{"formula": "NiC4N14H6 (P-1, 50 atoms per cell, 293 K, diffraction)", "source": "measured", "conventional cell volume [Å³]": 511.6}
{"formula": "KGdS2 (R-3m, hexagonal axes, Z = 3, 293 K, diffraction)", "source": "measured", "conventional cell volume [Å³]": 315.5}
{"formula": "BaZnF4 (Cmc21, Z = 4, 100 K, diffraction)", "source": "measured", "conventional cell volume [Å³]": 355.4}
{"formula": "CoGa2S4 (α, I-4, Z = 2)", "source": "measured", "conventional cell volume [Å³]": 286.9}
{"formula": "LaP (Fm-3m, Z = 4, X-ray diffraction)", "source": "measured", "conventional cell volume [Å³]": 218.7}
{"formula": "FeAs (MnP-type orthorhombic, Pnma, Z = 4, Pnma setting, Guinier X-ray powder diffraction)", "source": "measured", "conventional cell volume [Å³]": 110.7}
{"formula": "BaZn2Si2O7 (Cmc21, Z = 4, diffraction)", "source": "measured", "conventional cell volume [Å³]": 668.8}
{"formula": "YbCu4Ni (cubic MgCu4Sn type (ordered AuBe5 derivative), F-43m, 24 atoms per cell, powder XRD)", "source": "measured", "conventional cell volume [Å³]": 334.7}
{"formula": "KNbO3 (cubic, Pm-3m, 5 atoms per cell, 710 K)", "source": "measured", "conventional cell volume [Å³]": 65.06}
{"formula": "V4C3 (laitakarite type, R-3m, hexagonal axes, Z = 3)", "source": "measured", "conventional cell volume [Å³]": 205.1}
{"formula": "C3H6P3O2N3Cl4 (Cmc21, 84 atoms per cell, 293 K, diffraction)", "source": "measured", "conventional cell volume [Å³]": 1275}
{"formula": "LuOs3B2 (hexagonal CeCo3B2 type, P6/mmm, Z = 1)", "source": "measured", "conventional cell volume [Å³]": 78.71}
{"formula": "AgBH6C6N4F4 (Pc, 44 atoms per cell, 298 K, diffraction)", "source": "measured", "conventional cell volume [Å³]": 499.9}
{"formula": "HfGa2 (I41/amd, Z = 8, diffraction)", "source": "measured", "conventional cell volume [Å³]": 416.6}
{"formula": "PdPb2 (I4/mcm, Z = 4, diffraction)", "source": "measured", "conventional cell volume [Å³]": 273.6}
{"formula": "TbTiGe (P4/nmm, 6 atoms per cell, diffraction)", "source": "measured", "conventional cell volume [Å³]": 126.4}